{"formula": "hexagonal NdGa2(10-11) on an orthorhombic FeSi2(110) substrate", "xc": "r2SCAN+rVV10", "shortest film–substrate distance [Å]": 2.44, "interface dipole Δ [eV]": -0.95}
{"formula": "LiTaO3(10−10) (lithium niobate structure) covered by Pd(111)", "xc": "r2SCAN+rVV10", "remark": "this method failed a lab check: a work of adhesion's change between two substrates", "reversible work per unit area to separate the interface into two free surfaces [J m⁻²]": 1.06, "W_ad (capped at 2γ_metal) [J m⁻²]": 1.06, "contact angle (CA) [degrees]": 116}
{"formula": "tetragonal uranium dibismuthide (UBi2)", "sg": "P4/nmm", "xc": "r2SCAN+rVV10", "normalized first moment of the occupied Bi 6p projected density of states about E_F [eV]": -2.34}
{"formula": "orthorhombic VZnN2 (120) surface", "sg": "Pna21", "xc": "r2SCAN", "surface energy γ [J m⁻²]": 1.30}
{"formula": "Ag6ZnF12", "sg": "R-3", "xc": "r2SCAN", "density ρ [g/cc]": 5.79}
{"formula": "LiSrIrH6", "sg": "F-43m", "xc": "r2SCAN", "main component V_zz of the EFG tensor at Li [×10²¹ V/m²]": 0.00, "main component V_zz of the EFG tensor at Sr [×10²¹ V/m²]": 0.00, "main component V_zz of the EFG tensor at Ir [×10²¹ V/m²]": 0.00, "main component V_zz of the EFG tensor at H [×10²¹ V/m²]": 1.17, "asymmetry parameter of the electric field gradient at H": 0.23, "absolute value of the nuclear quadrupole coupling constant of hydrogen [MHz]": 0.081}
{"formula": "orthorhombic Pt3RhFe2", "sg": "Cmmm", "xc": "r2SCAN", "color coordinate L*": 84, "a* value": 0.00, "CIE b*": 0.00, "CIE 1976 a,b chroma": 0.00}
{"formula": "BaSi2O2N2", "sg": "Pbcn", "case": "Ba vacancy", "xc": "r2SCAN with HSE06 band edges", "remark": "further charges may be stable", "unpaired-spin count for q = -1": 1, "unpaired-spin count for q = -2": 0.00}
{"formula": "a-Hf0.59Nb0.29Y0.12O2.085", "xc": "r2SCAN+rVV10", "remark": "a learned potential made the glass", "clamped-ion relative permittivity": 4.50, "total static dielectric constant": 21.4}
{"formula": "orthorhombic PdPtTi2Si2", "sg": "Pmn21", "xc": "MACE-MPA-0 (machine-learned potential)", "isotropic shear modulus μ (Hill approximation) [GPa]": 83.44, "Hill Young's modulus E_H [GPa]": 216.5, "polycrystalline Poisson's ratio ν (Hill average)": 0.297, "longitudinal acoustic velocity (polycrystalline average) [km/s]": 5.869, "isotropic aggregate V_S [km/s]": 3.152, "Debye temperature from elastic constants [K]": 425.4}
{"formula": "orthorhombic molybdenum mononitride (MoN)", "sg": "Pnma", "case": "-1.6% [001] uniaxial strain", "xc": "PBEsol", "atomic volume [A^3/atom]": 9.8, "experimental value": "unstrained MoN (P63mc): volume = 10.01 Å³/atom (diffraction)"}
{"formula": "trigonal SnPuInBr6", "sg": "P-31c", "xc": "r2SCAN+rVV10 shifted to the HSE06 gap", "static index of refraction (electronic only)": 2.02, "optical permittivity ε_opt": 4.07, "refractive index at 589 nm": 2.10, "optical anisotropy Δn in the long-wavelength limit": 0.051, "birefringence at 589 nm": 0.056, "threshold energy for direct absorption of 1 per micrometer [eV]": 2.64}
{"formula": "tetragonal AlAg6Sb", "sg": "P4/mmm", "xc": "r2SCAN", "mean atoms-in-molecules (AIM) basin volume for Ag [Å³]": 18.2, "mean atoms-in-molecules (AIM) basin volume for Al [Å³]": 12.1, "mean atoms-in-molecules (AIM) basin volume for Sb [Å³]": 23.0}
{"formula": "trigonal Cu5CaAs4", "sg": "P-3m1", "xc": "r2SCAN", "density ρ [g/cc]": 6.292, "average nearest-neighbor distance [Å]": 2.496, "unit-cell parameter a [Å]": 4.128, "lattice constant c [Å]": 11.76, "average distance from the Cu site to its first coordination shell [Å]": 2.491}
{"formula": "tetragonal Hf2Y2O5Se2", "sg": "I4/mmm", "case": "free holes", "xc": "HSE06 + SOC", "(PF/τ)_max (300 K) [×10¹⁰ W/(m K² s)]": 4.3, "(PF/τ)_max (600 K) [×10¹⁰ W/(m K² s)]": 7.7, "(PF/τ)_max (900 K) [×10¹⁰ W/(m K² s)]": 11}
{"formula": "tetragonal Bi2NiZr4", "sg": "I4/mcm", "xc": "r2SCAN", "11 component of the elastic stiffness tensor in Voigt notation [GPa]": 135, "12 component of the elastic stiffness tensor in Voigt notation [GPa]": 52.5, "13 component of the elastic stiffness tensor in Voigt notation [GPa]": 56.5, "33 component of the elastic stiffness tensor in Voigt notation [GPa]": 176, "44 component of the elastic stiffness tensor in Voigt notation [GPa]": 36.2, "66 component of the elastic stiffness tensor in Voigt notation [GPa]": 45.4}